r2SCAN predicts that HfZr2Rh2CuAl3 (space group Amm2) has an average Bader charge of Hf of 1.60 e, an average Bader charge of Zr of 1.57 e, an average Bader charge of Rh of -2.42 e, an average Bader charge of Cu of -2.57 e and an average Bader charge of Al of 0.89 e. r2SCAN predicts that rock-salt titanium nitride (space group Fm-3m) has a shear modulus of 202 GPa, a tensile modulus of 495 GPa, a Poisson's ratio of 0.22, a D_calc of 5.42 g cm⁻³, a hydrostatic bulk modulus of 298 GPa and a universal anisotropy index A^U of 0.11. In experiments on TiN (Fm-3m), the shear modulus is 192 GPa (cubic), the Young's modulus is 440 GPa, the Poisson's ratio is 0.25, the density is 5.4 g/cm³ (cubic (fcc)) and the bulk modulus is 282 GPa (powder, radial X-ray diffraction in a diamond-anvil cell at 54.7 degrees). r²SCAN+rVV10 predicts that CoPdSb6 (space group C2/m) has an on-site magnetic moment m_Co of 0.32 μ_B and an on-site magnetic moment m_Pd of 0.03 μ_B. PBEsol+DMFT at 600 K, paramagnetic predicts that Sr3Ni2O6 (space group I4/mmm) has a DMFT mass enhancement of 3.05, a γ per formula unit (DMFT) of 72.4 mJ/(mol K²), a largest equal-time local moment ⟨m_z²⟩^(1/2) from dynamical mean-field theory (DMFT) of 1.43 μ_B, a largest dynamically screened local magnetic moment along a single axis in the paramagnetic phase (DMFT) of 0.89 μ_B and a paramagnetic DFT+DMFT gap of 0.0 eV. r²SCAN + spin-orbit coupling gives potassium hexafluorozirconate (K2ZrF6) (space group C2/c) an energy separation of the spin-split valence bands of 0.00 meV, a valence-band spin-splitting strength α_v of 0.00 eV Å, an energy separation of the spin-split conduction bands of 0.00 meV and a conduction band spin splitting parameter α_c of 0.00 eV Å. r²SCAN with the coupling to phonons predicts that half-Heusler ScPtSn has a linear specific heat coefficient at the r2SCAN level of 8.91 mJ/(mol K²). r²SCAN+rVV10 predicts that a-Si17C62H21 (at.%, 2.788 g/cc) (remark: a learned potential made the glass; the glass is under strong stress; this method failed its lab check; its conductivities tend to be low) has an Allen–Feldman (AF) thermal conductivity at T = 300 K of 1.22 W m⁻¹ K⁻¹ and a thermal diffusivity a (T = 300 K) of 0.571 mm²/s. PBEsol gives In2Se2TeS (space group C2/m) (superlattice period 2 + 2) a density of states within about 0.4 eV of the Fermi energy of 0.147 states/eV per atom. r2SCAN gives Mg2Pd4Cu2B (space group I4/mmm) a ρλ product along the least favorable axis of 17.0 ×10⁻¹⁶ Ω m². r²SCAN+U predicts that nickel trifluoride (NiF3) (space group R-3) has a c_v at 298 K of 0.681 J/(g K). r2SCAN predicts that Mg2HgSSe2 (space group P3m1) has a CBM effective mass of 0.14 m_e. r²SCAN+rVV10 gives a-Al0.39B0.32Si0.29O0.674N0.647 (remark: a learned potential made the glass) a longitudinal sound velocity of 8.40 km s⁻¹ and a shear wave velocity of 4.81 km s⁻¹. r²SCAN and HSE06 gives Li2MnSnS4 (space group Pc) a frequency of the strongest IR mode of 340 1/cm, a maximum IR mode intensity of 381 km/mol, a sum of IR intensities of 2562 km/mol and a highest polar LO phonon frequency of 416 1/cm. r2SCAN predicts that SrLa2O4 (space group Pnma) (temp. 300 K) has a 50% thermal conductivity accumulation frequency of 56 1/cm and a 90% thermal conductivity accumulation frequency of 229 1/cm. HSE06 predicts that K2MnGeBr6 (space group R-3) has a magnitude of the largest Mn magnetic moment within atomic spheres of 4.53 μ_B. r²SCAN+D3(BJ) gives an ultrathin sheet of Bi2Sb2S3Te3 (space group P2/m) (3L) a calculated minimum vertical band gap of 0.355 eV.